Simulation summary

Formula & Symmetry & Case & Functional & Result & experiment \\
\hline
MnCr$_2$O$_8$ & P$\bar{3}$, #147 & - & HSE06+D3 & cell volume per atom 13 Å^3/atom & - \\
Fe2Mo3O8 & P63mc & on the r2SCAN+U structure & LC-ωPBE & theoretical E$_g$ (direct) 7.74 eV & band gap = 1.08 eV (300 K, ellipsometry) \\
TaNbW$_2$ & P2/m, #10 & - & PBEsol+DMFT & largest local d moment surviving at long times in the paramagnet 0.103 μB; highest instantaneous on-site magnetic moment of the d electrons 1.707 μB; quasiparticle mass renormalization 1.024 & - \\
Hf$_4$CuC$_3$ & P6$_3$/mmc, #194 & - & r²SCAN & nearest-neighbour Hf–C distance 2.25 angstrom; nearest-neighbour Hf–Cu distance 2.77 angstrom & - \\
Zn2GaTaN4 & I-4 & carriers: electrons & a model fitted to full electron-phonon transport (PBEsol, on bands fitted to HSE06's, with spin-orbit coupling) & n-type PF_max (averaged over directions, model fitted to full electron-phonon matrix elements) 9.6 μW/(cm K²) & - \\
AgScSeS & R3m, #160 & - & r²SCAN & frequency of the highest polar LO mode 370 cm-1 & - \\
open-framework Si (Si24) & - & +1.6% [001] uniaxial strain & r2SCANh & theoretical minimum direct band gap 1.244 eV & unstrained Si (Cmcm): smallest direct gap = 1.51 eV (single crystal, optical absorption) \\
Na2ZnGeS3Te & Cm & on the lattice of Ag2ZnGeS3Te & r²SCAN & mean NN distance 2.355 angstrom; ⟨d$_{NN}$⟩ (Na site, 5-fold coordination) 2.755 angstrom & - \\